formula  symmetry  method  result  expt.
silver chloride (100) deposited on ruthenium disulfide (100)  -  r2SCAN+rVV10 with HSE06 band edges  valence offset (film less substrate) -0.887 eV; conduction offset (film less substrate) -0.277 eV  -
LaSF  P-6m2  r²SCAN  theoretical least direct gap 2.02 eV  LaSF (P4/nmm): band gap 2.71 eV (powder, diffuse reflectance)